By experiment, one obtains for WC (hexagonal, P-6m2, Z = 1, X-ray diffraction) a conventional cell volume of 20.76 Å³.
By experiment, one obtains for AlF3 (P321, Z = 3, diffraction) a conventional cell volume of 131.6 Å³.
Measurements on NiFe2O4 (trevorite, spinel, Fd-3m, Z = 8, 298 K, X-ray diffraction) yield a conventional cell volume of 579.9 Å³.
Measurements on MnSb (NiAs type (B8), P63/mmc, 4 atoms per cell) yield a conventional cell volume of 85.53 Å³.
Measurements on EuRh2Ge2 (CeAl2Ga2 type, I4/mmm, 10 atoms per cell) yield a conventional cell volume of 183.8 Å³.
By experiment, one obtains for EuZn13 (Fm-3c, 112 atoms per cell, diffraction) a conventional cell volume of 1820 Å³.
By experiment, one obtains for Nb4Ni2C (eta (filled Ti2Ni type), Fd-3m, Z = 16) a conventional cell volume of 1569 Å³.
By experiment, one obtains for SrSe (NaCl type, Fm-3m, Z = 4) a conventional cell volume of 243 Å³.
Measurements on S (Pnnm, 24 atoms per cell, diffraction) yield a conventional cell volume of 625.1 Å³.
By experiment, one obtains for Sr3GaP3 (Cmce, 56 atoms per cell, 200 K, diffraction) a conventional cell volume of 1488 Å³.
By experiment, one obtains for K3ScV2O8 (P-3m1, 14 atoms per cell, single crystal, 293 K, single-crystal X-ray diffraction) a conventional cell volume of 215 Å³.
By experiment, one obtains for Co2FeGa (Fm-3m, Z = 4, 298 K) a conventional cell volume of 188.8 Å³.
Measurements on Tb3GaFeS7 (P63, 24 atoms per cell, 173 K, diffraction) yield a conventional cell volume of 491.2 Å³.
By experiment, one obtains for AlN (zincblende, F-43m, Z = 4) a conventional cell volume of 84.03 Å³.
Measurements on Ba3Si4Nb6O26 (P-62m, 39 atoms per cell, single crystal, single-crystal X-ray diffraction) yield a conventional cell volume of 553.5 Å³.
By experiment, one obtains for RbOs2O6 (β-pyrochlore, Fd-3m, Z = 8) a conventional cell volume of 1035 Å³.
By experiment, one obtains for WC (hexagonal, P-6m2, 2 atoms per cell) a conventional cell volume of 20.83 Å³.
Measurements on EuPt2 (Fd-3m, Z = 8, diffraction) yield a conventional cell volume of 446.1 Å³.
Measurements on Ti4O5 (tetragonal, I4/m, Z = 2, phase stable below 720 C, X-ray diffraction) yield a conventional cell volume of 182.8 Å³.
By experiment, one obtains for Ti4Fe2O (Fe3W3C type (E9_3), Fd-3m, 112 atoms per cell, X-ray diffraction) a conventional cell volume of 1442 Å³.
Measurements on Sr3Ru2O7 (I4/mmm, Z = 2, 295 K, powder X-ray diffraction) yield a conventional cell volume of 313.3 Å³.
By experiment, one obtains for MnSb (NiAs type (B8), P63/mmc, Z = 2) a conventional cell volume of 85.53 Å³.
Measurements on La3Tl (Pm-3m, Z = 1, diffraction) yield a conventional cell volume of 129.6 Å³.
By experiment, one obtains for Pr2O3 (hexagonal La2O3 type, P-3m1, Z = 1) a conventional cell volume of 77.01 Å³.
Measurements on AgHgSBr (Pmma, Z = 4) yield a conventional cell volume of 423.9 Å³.
By experiment, one obtains for ErSiIr (Pnma, 12 atoms per cell, diffraction) a conventional cell volume of 208.7 Å³.
By experiment, one obtains for NaTaGeO5 (C2/c, Z = 4, 295 K, diffraction) a conventional cell volume of 412.1 Å³.
Measurements on CsOsNO3 (Pnma, Z = 4, diffraction) yield a conventional cell volume of 492.6 Å³.
By experiment, one obtains for BAs (F-43m, Z = 4, powder X-ray diffraction) a conventional cell volume of 109.2 Å³.
By experiment, one obtains for ZrSiO4 (I41/amd, Z = 4, diffraction) a conventional cell volume of 262.5 Å³.
Measurements on EuPd2Sb2 (P4/nmm, 10 atoms per cell, single crystal, 173 K, single-crystal X-ray diffraction) yield a conventional cell volume of 230.1 Å³.
By experiment, one obtains for BN (hexagonal, graphite type, P63/mmc, 4 atoms per cell, 298 K) a conventional cell volume of 36.5 Å³.